| formula | symmetry | case | measured | functional | volume [Å³ per atom] |
|---|---|---|---|---|---|
| YNiSb | F$\bar{4}$3m, no. 216 | -1.5% [001] uniaxial strain | unstrained YNiSb (F-43m): volume = 20.96 Å³/atom (diffraction) | PET-OMat-S (machine-learned potential) | 21.2 |
| LaGaAl | P-6m2 | - | - | r2SCAN | 24.7 |
| WNb | Pm$\bar{3}$m, no. 221 | - | - | PET-OMAD-S (machine-learned potential) | 16.5 |
| CrF2 | I41/a | - | CrF2 (P21/c): volume = 12.96 Å³/atom (diffraction) | r2SCAN+U+rVV10 | 13.2 |
| NaZnP | P4/nmm, no. 129 | - | - | r2SCAN+rVV10 | 18.3 |
| NdBeSi | P6$_3$/mmc, no. 194 | - | - | r2SCAN | 19.3 |
| 6H-CdI$_2$ | P3m1, no. 156 | - | CdI2 (R-3m): volume = 35.47 Å³/atom (diffraction) | PET-OMAD-S+D3(BJ) (machine-learned potential) | 32.3 |
| TiNbCu$_2$Ga$_4$ | I4/mmm, no. 139 | - | - | r2SCAN+rVV10 | 14.3 |